According to r2SCAN+rVV10, cubic La₃SiCl₃ in Pm3̄m, no. 221 has a ρ of 4.39 g/cc, a formation energy with respect to competing phases of 24 meV per atom, an E_coh of 5.03 eV atom⁻¹ and a total density of states (TDOS) at E_F of 0.41 per eV per atom.
According to DFT (PBEsol), orthorhombic Al₂NP in Pmc2₁, no. 26 has a bulk modulus B of 128 GPa.
At the PET-OMAD-S (machine-learned potential) level, PbFCl-type SrFBr shows a VRH shear modulus G of 22.65 GPa, a Young's modulus (Voigt–Reuss–Hill average) of 57.78 GPa, an elastic stiffness c11 of 82.95 GPa, an elastic stiffness c12 of 27.80 GPa, an elastic stiffness c13 of 33.29 GPa and an elastic stiffness c33 of 45.66 GPa. Measurements on it find a C11 of 88.7 GPa, a C13 of 35 GPa and a C33 of 53.3 GPa.
According to DFT (LDA), a sheet of PAsO4 in Pnma (3 layers) has a cleaving energy of 1.01 J/m^2.
At the r2SCAN0 level, monoclinic AlBO₃ (aluminum orthoborate) in C2/c, no. 15 shows an enthalpy of formation of -2.98 eV atom⁻¹.
According to r2SCAN+rVV10, monoclinic Bi₃SbBrCl₃ in C2/m, no. 12 has a ρ of 6.15 g/cc and an E_coh of 2.70 eV atom⁻¹.
At the r2SCAN+rVV10 level, trigonal CsAu₃Te₂ in P3̄m1, no. 164 shows a formation energy with respect to competing phases of 40 meV per atom.
According to DFT (r2SCAN), tetragonal PbSO₄ (lead(II) sulfate) in I4₁/amd, no. 141 has a ρ of 5.71 g/cc and an E_coh of 4.39 eV atom⁻¹. Measurements on PbSO4 (Pnma) find a cohesive energy of 2390.4 kJ/mol (standard enthalpy of atomisation at 298 K). Measurements on PbSO4 (anglesite, Pnma) find a density of 6.324 g/cm³ (298 K, X-ray cell volume).
At the MACE-MPA-0 (machine-learned potential) level, low quartz (silica) shows a VRH shear modulus G of 42.43 GPa, a Young's modulus (Voigt–Reuss–Hill average) of 90.78 GPa and an energy difference ΔE with respect to the C2221 phase of 8.12 meV per atom. Experiment gives it a shear modulus of 45 GPa (quartz, isotropic polycrystalline average) and a Young's modulus of 76 GPa (quartz, single crystal, whisker, tensile along whisker axis).
According to r2SCAN+U fit to orders, Monte Carlo, tetragonal Be₂CrO₃ in P4₂/mmc, no. 131 (transition: Néel) has a T_N from exchange constants fitted to spin-configuration energies of 794 K.
At the DFT (PBE) level, tetragonal Mg₄Pd in P4/nbm, no. 125 shows a ρ of 3.10 g/cc, a formation energy with respect to competing phases of 99 meV per atom, an E_coh of 2.18 eV atom⁻¹ and a total density of states (TDOS) at E_F of 0.36 per eV per atom.
According to PET-OMAD-S+D3(BJ) (machine-learned potential), an atomically thin sheet of tetragonal AuI (gold(I) iodide) in P4₂/ncm, no. 138 (3 ML) has a cleaving energy of 0.60 J/m^2.